{"formula": "CuS₂O₇", "sg": "No. 2", "case": "external pressure of 9 GPa", "xc": "CHGNet 0.3.0 (machine-learned potential)", "V/N [A^3/atom]": 11.0}
{"formula": "URu2Al10", "sg": "Cmcm", "xc": "r2SCAN", "V/N [A^3/atom]": 16.1}
{"formula": "Ag3Br2Cl3", "sg": "Cm", "xc": "r²SCAN+rVV10", "V/N [A^3/atom]": 25.8}
{"formula": "In3Ga5P2As6", "sg": "R3m", "xc": "PBEsol", "V/N [A^3/atom]": 24.0}
{"formula": "BaSrRh2Co2As4", "sg": "C222", "xc": "PET-OMat-S (machine-learned potential)", "V/N [A^3/atom]": 20.3}
{"formula": "rock-salt InSe", "sg": "Fm-3m", "xc": "PET-OMAD-S (machine-learned potential)", "V/N [A^3/atom]": 24.5}
{"formula": "Ti₂TaNbC₃", "sg": "No. 8", "xc": "PBEsol", "V/N [A^3/atom]": 11.7}
{"formula": "CaCeN2", "sg": "R-3m", "xc": "r2SCAN", "V/N [A^3/atom]": 15.7}
{"formula": "ZnSn", "sg": "No. 12", "xc": "PBEsol", "V/N [A^3/atom]": 21.2}
{"formula": "K₂U₂O₇ (potassium diuranate)", "sg": "No. 14", "xc": "r2SCAN", "V/N [A^3/atom]": 16.8, "measured": "K2U2O7 (P21): volume = 15.93 Å³/atom (diffraction)"}
{"formula": "RbMgZnBr₅", "sg": "No. 15", "xc": "r²SCAN+rVV10", "V/N [A^3/atom]": 30.6}
{"formula": "CaCuSb", "sg": "P4/nmm", "xc": "OFR2", "V/N [A^3/atom]": 22.3, "measured": "CaCuSb (P63/mmc): volume = 23.29 Å³/atom (diffraction)"}
{"formula": "NdYS₃", "sg": "No. 62", "xc": "r2SCAN", "V/N [A^3/atom]": 22.8}
{"formula": "PaOSBr", "sg": "No. 160", "xc": "r²SCAN+rVV10", "V/N [A^3/atom]": 21.8}
{"formula": "SrAg2Al3", "sg": "P6/mmm", "xc": "optB88-vdW", "V/N [A^3/atom]": 20.8}
{"formula": "Th₂C₃ (thorium sesquicarbide)", "sg": "No. 220", "xc": "r2SCAN", "V/N [A^3/atom]": 15.7}
{"formula": "ordered Ga₀.₂₅Al₀.₇₅As₀.₂₅Sb₀.₇₅", "sg": "No. 160", "case": "-3% strain applied along the [1-100] axis", "xc": "r2SCAN", "V/N [A^3/atom]": 27.2}
{"formula": "Os₂NBr₈", "sg": "No. 2", "xc": "r²SCAN+rVV10", "V/N [A^3/atom]": 26.8}
{"formula": "Sc₆BiAs₂S₃", "sg": "No. 12", "xc": "r2SCAN", "V/N [A^3/atom]": 20.1}
{"formula": "Ta₃Cu", "sg": "No. 65", "case": "external pressure of 8 GPa", "xc": "r2SCAN", "V/N [A^3/atom]": 15.9}
{"formula": "LiHfRhGe", "sg": "No. 216", "xc": "LDA", "V/N [A^3/atom]": 14.3}
{"formula": "RbZn₂SbH₂", "sg": "No. 63", "xc": "r2SCAN", "V/N [A^3/atom]": 23.0}
{"formula": "ordered TiCoSi₀.₅Ge₀.₅", "sg": "No. 26", "case": "Pmc21 ordering, 25% unlike pairs", "xc": "PBEsol", "V/N [A^3/atom]": 13.0}
{"formula": "PtAu3Ga2", "sg": "P4/mmm", "xc": "r2SCAN", "V/N [A^3/atom]": 16.3}